First-principles data

Within DFT (PBE), B1 PbSe (at p = 6 GPa) (remark: doubtful) is found to have a Grüneisen constant γ at 300 K of 1.608. Experiment gives PbSe (NaCl type, Fm-3m) at ambient pressure a Grüneisen parameter of 1.65.
Within DFT (PBEsol), Cu is found to have a Grüneisen constant γ at 300 K of 2.052. When it is measured, the Grüneisen parameter is 2 (295 K, from tabulated expansion).